We ran r2SCAN+SOC on TaVC2 in P-6m2 and found that its volume is 11.9 Å³/atom. We ran MACE-MPA-0 (machine-learned potential) on As₂BGa₂Sb in I4̄m2 and found that its volume is 21.6 Å³/atom. Experiment gives InMg (P4/mmm) a volume of 23.03 Å³/atom (diffraction). When CuAu-type InMg is calculated with DFT (r2SCAN), the volume is 22.7 Å³/atom. We ran r2SCAN+rVV10 on rhombohedral B₄C and found that its volume is 7.3 Å³/atom. Measurements on TiRh (P4/mmm) find a volume of 14.95 Å³/atom (diffraction). When TiRh in P4/mmm is calculated with DFT-PBE, the volume is 15.0 Å³/atom. Measurements on AlKO2 (Pbca) find a volume of 14.35 Å³/atom (300 K, diffraction). We ran DFT-PBE on AlKO₂ in Pna2₁ and found that its volume is 15.1 Å³/atom. We ran DFT (LDA) on ordered Ga₀.₁₂₅Al₀.₈₇₅ in R3̄m and found that its volume is 16.1 Å³/atom. We ran r2SCAN+rVV10 on ZnHfF6 in R-3 and found that its volume is 13.3 Å³/atom. We ran DFT (r2SCAN) on Rb2CaAu2H2 in I4/mmm and found that its volume is 27.0 Å³/atom. When BiLi₁₁O₈ in C2/m is calculated with DFT (r2SCAN), the volume is 9.0 Å³/atom. When Ba2ZrTiO6 in P4/mmm is calculated with DFT (r2SCAN), the volume is 13.8 Å³/atom. When STiW in P4/nmm is calculated with DFT (r2SCAN), the volume is 16.4 Å³/atom.